DFT results

With r²SCAN, we obtain for Ag$_5$Se$_2$S (space group #44) a principal EFG component V$_{zz}$ at the Se site of -6.06 ×10²¹ V/m², an asymmetry parameter of the electric field gradient at Se of 0.14, a principal EFG component V$_{zz}$ at the S site of 2.73 ×10²¹ V/m², an asymmetry parameter of the electric field gradient at S of 0.99, a S quadrupolar coupling magnitude of 4.57 MHz and a highest S NQR frequency of 2.63 MHz.
Calculations on TaMnNi$_2$ (space group #123) with r2SCAN + spin-orbit coupling yield an orbital moment per Ta atom (M ∥ c) of -0.045 μB, an orbital moment per Ni atom (M ∥ c) of 0.013 μB, a Ta orbital moment for magnetization along the a axis of -0.035 μB and a Ni orbital moment for magnetization along the a axis of 0.008 μB.
Calculations on Sr4Nb2O9 (space group P-1) with r²SCAN yield a CBM effective mass of 1.40 mₑ.
With DD-RSH-CAM, we obtain for FrCs$_2$I$_3$Cl$_6$ (space group #12) a calculated minimum direct band gap of 4.851 eV.
With LDA, we obtain for GeBi$_2$SeTe$_3$ (space group #160) a cell volume per atom of 29.4 Å^3/atom.
Calculations on FrK2Yb(PO4)2 (space group P-3m1) with r²SCAN yield an electron effective mass for density of states calculations of 8.8 mₑ, a N$_c$ at 300 K of 6.5e+20 cm^-3, a CB1–CB2 separation within the CBM spin channel of 4.59 eV, an energy distance to the bottom of the conduction band of opposite spin of 4.59 eV, a valence-band hole effective mass of 11 mₑ and a valence band DOS mass of 11 mₑ.
With r²SCAN, we obtain for BaLa4Cu4FeO13 (space group P4/m) a ΔE$_f$ of -2.39 eV per atom.
With HSE, we obtain for Na$_2$HfMoO$_6$ (space group #14) a calculated bandgap energy of 3.12 eV.
When Sr2ScO3F (K2MgF4-type layered perovskite, I4/mmm) is measured, the band gap is 5.38 eV (powder, diffuse reflectance spectroscopy). With HSE, we obtain for Sr$_2$ScO$_3$F (space group #129) a calculated smallest valence-to-conduction band separation at the same k-point of 5.50 eV and a calculated E$_{gap}$ with SO coupling of 5.22 eV.
Calculations on NaBrI$_6$ (space group #166) with HSE (remark: doubtful: it includes the strain energy of another functional's geometry) yield a ΔE$_f$ of -0.49 eV per atom.
Calculations on Cu$_2$Ga$_3$ (space group #164) (uniaxial [0001] strain of +2.25%) with r²SCAN yield a lowest q = 0 optical phonon frequency ν$_{opt}$ (minus sign if imaginary) of 85.43 1/cm.
With r²SCAN, we obtain for MnFe$_3$Co$_4$ (space group #229) a ħω_p (intraband, unscreened) of 5.50 eV, a lowest plasmon energy ħω_pl of 8.94 eV, a plasmonic quality factor −ε$_1$/ε$_2$ at 633 nm of 0.00, a total solar absorptance of an opaque surface of 41 %, a light transmittance τ$_v$ of a 10 nm layer of 22 % and an interband ε$_2$ averaged over 800–2500 nm of 20.
With r²SCAN, we obtain for Y$_2$IrGe (space group #11) a bulk modulus of 96 GPa.
Calculations on V$_2$RuB$_2$ (space group #127) with r²SCAN yield an interband ε$_2$ at 0.5 eV of 110, an interband ε$_2$ at 0.75 eV of 50, an interband ε$_2$ at 1 eV of 37, an interband ε$_2$ at 1.25 eV of 37, an interband ε$_2$ at 1.5 eV of 30 and an interband ε$_2$ at 2 eV of 24.
With HSE06 + spin-orbit coupling, we obtain for holes in BaI$_2$ (space group #189) a Seebeck coefficient (1e+18 cm⁻³ doping, 600 K) of 682 μV K⁻¹, a Seebeck coefficient (1e+19 cm⁻³ doping, 600 K) of 484 μV K⁻¹, a Seebeck coefficient (1e+20 cm⁻³ doping, 600 K) of 288 μV K⁻¹ and a Seebeck coefficient (1e+21 cm⁻³ doping, 600 K) of 102 μV K⁻¹.
With r2SCAN+rVV10, we obtain for C$_{15}$H$_{15}$F$_2$N$_3$O$_4$S (space group #2) an effective electron mass in the c direction of 4.0 mₑ.
Calculations on SrPd9Hg2 (space group I4/mmm) with r²SCAN yield a total magnetic moment per atom of 0.00 μB per atom.
Calculations on Pb$_3$Bi$_2$Po$_2$S$_4$ (space group #166) with HSE06+D3 yield a cell volume per atom of 27.8 Å^3/atom.
Calculations on CdPb$_4$Se$_5$ (space group #139) (under biaxial strain of -1% in the (110) plane) with r²SCAN yield a cell volume per atom of 27.9 Å^3/atom.
With r²SCAN, we obtain for MgZnNI (space group Pnma) (at 600 K) a heat-carrier mean free path (median) of 4.7 nm, a median velocity of the phonons responsible for heat conduction of 2.1 km s⁻¹ and a median phonon scattering time for heat-carrying modes of 3.4 ps.
With r²SCAN, we obtain for Zr$_6$FeSn$_2$ (space group #189) a cell volume per atom of 21.6 Å^3/atom.
Calculations on Cu3Mn5Cl16 (space group Cm) with r2SCAN+U yield a calculated bandgap energy of 0.17 eV.
Calculations on La$_3$SnN$_2$ (space group #59) with r2SCAN+rVV10 yield a La-5d N(E$_F$) per eV per La atom of 0.19, a La-4f N(E$_F$) per eV per La atom of 0.077, a Sn-5s N(E$_F$) per eV per Sn atom of 0.017, a Sn-5p N(E$_F$) per eV per Sn atom of 1.68 and a N-2p N(E$_F$) per eV per N atom of 0.23.
With LDA, we obtain for Y$_2$In$_2$Se$_5$S (space group #8) (uniaxial [001] strain of -4.5%) a calculated minimum direct band gap of 0.376 eV.
With r²SCAN, we obtain for Ca3Au5 (space group P-62m) a shear elastic modulus of 27 GPa and a Young modulus of 71 GPa.
Calculations on SmPdGa (space group Pnma) with r²SCAN yield a cell volume per atom of 20.3 Å^3/atom.
Calculations on the (001) surface of Ag2Al2Te3S (space group C2) (ending in Ag over Te, from the bulk band edges) with r2SCAN+rVV10 yield a surface EA of 3.71 eV.
With r2SCAN+rVV10, we obtain for LiHg$_2$Br$_5$ (space group #1) an energy above the convex hull of 53 meV per atom, an E$_{coh}$ per atom of 2.10 eV per atom, a mass density of 5.76 g/cc and a ΔE$_f$ with SOC of -0.785 eV per atom.
Calculations on BaGe$_2$Te$_4$ (space group #87) with r2SCAN+rVV10 yield a reflectivity (450 nm) of 39 %, a reflectivity (550 nm) of 37 %, a reflectivity (633 nm) of 32 % and a reflectivity (650 nm) of 32 %.
Calculations on Y$_2$Ga$_4$ScAlN$_8$ (space group #38) with PET-OMAD-S (machine-learned potential) yield a cell volume per atom of 13.0 Å^3/atom.
Calculations on wurtzite CdS (space group P63mc) with r2SCAN+rVV10 yield a principal EFG component V$_{zz}$ at the Cd site of 0.43 ×10²¹ V/m², an asymmetry parameter of the electric field gradient at Cd of 0.00, a principal EFG component V$_{zz}$ at the S site of -0.066 ×10²¹ V/m², an asymmetry parameter of the electric field gradient at S of 0.00, a S quadrupolar coupling magnitude of 0.110 MHz and a highest S NQR frequency of 0.055 MHz.
With r2SCAN + spin-orbit coupling, we obtain for holes in DyCuOSe (space group #129) a Seebeck coefficient (1e+18 cm⁻³ doping, 600 K) of 666 μV K⁻¹, a Seebeck coefficient (1e+19 cm⁻³ doping, 600 K) of 468 μV K⁻¹, a Seebeck coefficient (1e+20 cm⁻³ doping, 600 K) of 279 μV K⁻¹ and a Seebeck coefficient (1e+21 cm⁻³ doping, 600 K) of 120 μV K⁻¹.